We ran r2SCAN meta-GGA on TiV5Sb2 (space group P-4m2) and found that its rigidity modulus is 70.6 GPa, its elastic modulus is 187 GPa, its negative ratio of transverse to axial strain is 0.32, its mass per unit volume is 7.45 g/cc, its bulk modulus under hydrostatic loading is 175 GPa and its universal anisotropic index is 0.69.
We ran r²SCAN+U on Li3MnAl3O7 (space group P21) and found that its rigidity modulus is 54 GPa and its elastic modulus is 137 GPa.
We ran r2SCAN meta-GGA on Ba2PCl (space group R-3m) and found that its rigidity modulus is 17 GPa and its elastic modulus is 44 GPa.
We ran r²SCAN+rVV10 on DyInI3Br (space group Pc) and found that its rigidity modulus is 6 GPa and its elastic modulus is 17 GPa.
When CoMnO4 (space group C2/c) is calculated with r²SCAN+U, the rigidity modulus is 72.1 GPa, the elastic modulus is 178 GPa, the negative ratio of transverse to axial strain is 0.24, the mass per unit volume is 4.66 g/cc, the bulk modulus under hydrostatic loading is 113 GPa and the universal anisotropic index is 0.35.
We ran r2SCAN meta-GGA on MgHfPd2 (space group Fm-3m) and found that its rigidity modulus is 45.1 GPa, its elastic modulus is 122 GPa, its negative ratio of transverse to axial strain is 0.35, its mass per unit volume is 10.2 g/cc, its bulk modulus under hydrostatic loading is 140 GPa and its universal anisotropic index is 0.40.
We ran r2SCAN meta-GGA on Ca2AlSi2 (space group P4/mbm) and found that its rigidity modulus is 52.9 GPa, its elastic modulus is 124 GPa, its negative ratio of transverse to axial strain is 0.17, its mass per unit volume is 2.52 g/cc, its bulk modulus under hydrostatic loading is 63.1 GPa and its universal anisotropic index is 0.32.
When C6H4P4N2F8 (space group P-1) is calculated with r²SCAN+D4, the rigidity modulus is 4 GPa and the elastic modulus is 10 GPa.
We ran r2SCAN meta-GGA on ZnAlPS (space group R3m) and found that its rigidity modulus is 44.0 GPa, its elastic modulus is 112 GPa, its negative ratio of transverse to axial strain is 0.27, its mass per unit volume is 3.22 g/cc, its bulk modulus under hydrostatic loading is 83.0 GPa and its universal anisotropic index is 0.65.
When K4ZnAs2 (space group R-3m) is calculated with r²SCAN+rVV10, the rigidity modulus is 8.1 GPa, the elastic modulus is 21.1 GPa, the negative ratio of transverse to axial strain is 0.30, the mass per unit volume is 2.47 g/cc, the bulk modulus under hydrostatic loading is 17.6 GPa and the universal anisotropic index is 1.7.
When MoPd5Au2 (space group I4/mmm) is calculated with r2SCAN meta-GGA, the rigidity modulus is 62.9 GPa, the elastic modulus is 169 GPa, the negative ratio of transverse to axial strain is 0.35, the mass per unit volume is 13.6 g/cc, the bulk modulus under hydrostatic loading is 186 GPa and the universal anisotropic index is 0.41.
When La2Ta2O7Cl2 (space group P42/m) is calculated with r2SCAN meta-GGA, the rigidity modulus is 41 GPa and the elastic modulus is 106 GPa.
When Zr2Ru5GeSi2 (space group P4/mbm) is calculated with r2SCAN meta-GGA, the rigidity modulus is 101 GPa, the elastic modulus is 263 GPa, the negative ratio of transverse to axial strain is 0.30, the mass per unit volume is 9.08 g/cc, the bulk modulus under hydrostatic loading is 223 GPa and the universal anisotropic index is 0.13.
We ran r2SCAN meta-GGA on Mg2FeRuGe2 (space group Ibam) and found that its rigidity modulus is 49.7 GPa, its elastic modulus is 127 GPa, its negative ratio of transverse to axial strain is 0.28, its mass per unit volume is 5.82 g/cc, its bulk modulus under hydrostatic loading is 95.8 GPa and its universal anisotropic index is 0.23.
When TmCoGa5 (space group P4/mmm) is calculated with r2SCAN meta-GGA, the rigidity modulus is 61.5 GPa, the elastic modulus is 153 GPa, the negative ratio of transverse to axial strain is 0.24, the mass per unit volume is 8.27 g/cc, the bulk modulus under hydrostatic loading is 100 GPa and the universal anisotropic index is 0.09.
We ran r2SCAN meta-GGA on Pd17In4Se4 (space group I4/m) and found that its rigidity modulus is 35.2 GPa, its elastic modulus is 95.0 GPa, its negative ratio of transverse to axial strain is 0.35, its mass per unit volume is 10.2 g/cc, its bulk modulus under hydrostatic loading is 105 GPa and its universal anisotropic index is 1.5.
When Co8Ni3 (space group C2/m) is calculated with r2SCAN meta-GGA, the rigidity modulus is 98.9 GPa, the elastic modulus is 258 GPa, the negative ratio of transverse to axial strain is 0.30, the mass per unit volume is 9.16 g/cc, the bulk modulus under hydrostatic loading is 220 GPa and the universal anisotropic index is 1.9.
When Sc3IrO6 (space group R-3) is calculated with r2SCAN meta-GGA, the rigidity modulus is 64 GPa and the elastic modulus is 174 GPa.
We ran r²SCAN+D4 on Au2Sb3 (space group R-3m) and found that its rigidity modulus is 26 GPa and its elastic modulus is 71 GPa.
When Rb (space group I4/mmm) is calculated with r2SCAN meta-GGA, the rigidity modulus is 0.9 GPa, the elastic modulus is 2.5 GPa, the negative ratio of transverse to axial strain is 0.34, the mass per unit volume is 1.50 g/cc, the bulk modulus under hydrostatic loading is 2.6 GPa and the universal anisotropic index is 4.9. In the lab, Rb (bcc (A2), Im-3m) shows a shear modulus of 0.912 GPa. In the lab, Rb (bcc, Im-3m) shows a Young's modulus of 2.35 GPa (298 K), a Poisson's ratio of 0.3 and a bulk modulus of 2.5 GPa. In the lab, Rb (cubic, Im-3m) shows a density of 1.53 g/cm³.
When MnP-type FeAs (space group Pnma) is calculated with r2SCAN meta-GGA, the rigidity modulus is 87 GPa and the elastic modulus is 200 GPa.
We ran r2SCAN meta-GGA on Sr2Ag(PO4)2 (space group C2/m) and found that its rigidity modulus is 25.3 GPa, its elastic modulus is 67.6 GPa, its negative ratio of transverse to axial strain is 0.34, its mass per unit volume is 4.07 g/cc, its bulk modulus under hydrostatic loading is 68.3 GPa and its universal anisotropic index is 3.0.
When rhombohedral Bi2Te3 (space group R-3m) is calculated with r²SCAN+rVV10, the rigidity modulus is 18 GPa and the elastic modulus is 45 GPa. Experiment gives it a shear modulus of 18 GPa (polycrystal, 300 K, resonant ultrasound) and a Young's modulus of 32 GPa.
When Rh5PtAl6 (space group Cmmm) is calculated with r2SCAN meta-GGA, the rigidity modulus is 93.8 GPa, the elastic modulus is 245 GPa, the negative ratio of transverse to axial strain is 0.31, the mass per unit volume is 8.99 g/cc, the bulk modulus under hydrostatic loading is 211 GPa and the universal anisotropic index is 1.2.
When FePt5Ag2 (space group I4/mmm) is calculated with r2SCAN meta-GGA, the rigidity modulus is 67.6 GPa, the elastic modulus is 182 GPa, the negative ratio of transverse to axial strain is 0.35, the mass per unit volume is 16.8 g/cc, the bulk modulus under hydrostatic loading is 198 GPa and the universal anisotropic index is 0.45.
When ilmenite-type CuVO3 (space group R-3) is calculated with r²SCAN+U, the rigidity modulus is 31 GPa and the elastic modulus is 86 GPa.
When LaNiInH2 (space group Amm2) is calculated with r2SCAN meta-GGA, the rigidity modulus is 37 GPa and the elastic modulus is 96 GPa.
When Nb4GaC2 (space group Cmcm) is calculated with r2SCAN meta-GGA, the rigidity modulus is 108 GPa and the elastic modulus is 279 GPa.
When YAgSn2 (space group P4/mmm) is calculated with r2SCAN meta-GGA, the rigidity modulus is 25.2 GPa, the elastic modulus is 67.5 GPa, the negative ratio of transverse to axial strain is 0.34, the mass per unit volume is 7.68 g/cc, the bulk modulus under hydrostatic loading is 70.1 GPa and the universal anisotropic index is 0.55.
When BaLa5Te6 (space group C2/m) is calculated with r²SCAN+rVV10, the rigidity modulus is 25.3 GPa, the elastic modulus is 65.7 GPa, the negative ratio of transverse to axial strain is 0.30, the mass per unit volume is 6.33 g/cc, the bulk modulus under hydrostatic loading is 55.2 GPa and the universal anisotropic index is 4.4.
When Zr5As2Te4 (space group R-3m) is calculated with r²SCAN+rVV10, the rigidity modulus is 33.5 GPa, the elastic modulus is 84.7 GPa, the negative ratio of transverse to axial strain is 0.26, the mass per unit volume is 6.91 g/cc, the bulk modulus under hydrostatic loading is 58.5 GPa and the universal anisotropic index is 0.43.
When Y3Mg3Pd2Au (space group P-62m) is calculated with r2SCAN meta-GGA, the rigidity modulus is 18.2 GPa, the elastic modulus is 50.6 GPa, the negative ratio of transverse to axial strain is 0.39, the mass per unit volume is 6.30 g/cc, the bulk modulus under hydrostatic loading is 76.0 GPa and the universal anisotropic index is 0.59.